{"compound": "BaMgF4", "space_group": "Cmc21", "method": "DFT (r2SCAN)", "cell parameter a [Å]": 4.126, "unit-cell edge length b [Å]": 14.478, "length of lattice vector c [Å]": 5.817, "lab value": "a = 4.124, b = 14.501, c = 5.817 Å (200 K, diffraction, on the paper's own axes)"}
{"compound": "TiCa4N4", "space_group": "P-1", "method": "DFT (r2SCAN)", "cell parameter a [Å]": 5.985, "unit-cell edge length b [Å]": 6.023, "length of lattice vector c [Å]": 8.974, "mass per unit volume [g/cm^3]": 3.090, "mean NN distance [Å]": 2.154, "shortest Ti–neighbor distance in the first coordination shell [Å]": 1.936, "lab value": "a = 5.976, b = 6.013, c = 8.988 Å (crystal structure determination, on the paper's own axes)"}